DFT results

formula & space group & case & method & computed band gap [eV] & lab value \\
\hline
Mg$_2$Zn$_2$Se$_3$S & #5 & - & PBEsol & 2.02 & - \\
KAuI6 & P-1 & - & HSE06 & 1.37 & - \\
La$_3$Y$_{13}$O$_{24}$ & #1 & - & HSE06 & 5.34 & - \\
Mg$_2$AgAlSe$_4$ & #121 & (001) biaxial strain, ε$_∥$ = +2.4%, ε$_⊥$ = 0 & TPSS & 1.75 & - \\
calcium fluorosilicate (CaSiF6) & R-3 & -2% uniaxial strain along [0001] & HSE06 & 9.82 & - \\
MnNbS$_4$ & #12 & - & HSE06 & 0.00 & - \\
ScIn2Al2N5 & R3m & R3m order with 20% unlike pairs & PBEsol & 0.83 & - \\
lithium aluminum selenide (LiAlSe2) & Pna21 & (010) surface plane, 8.3 Å film & revTPSS & 3.23 & bulk LiAlSe2 (Pna21): band gap = 3.6 eV (powder, optical band gap) \\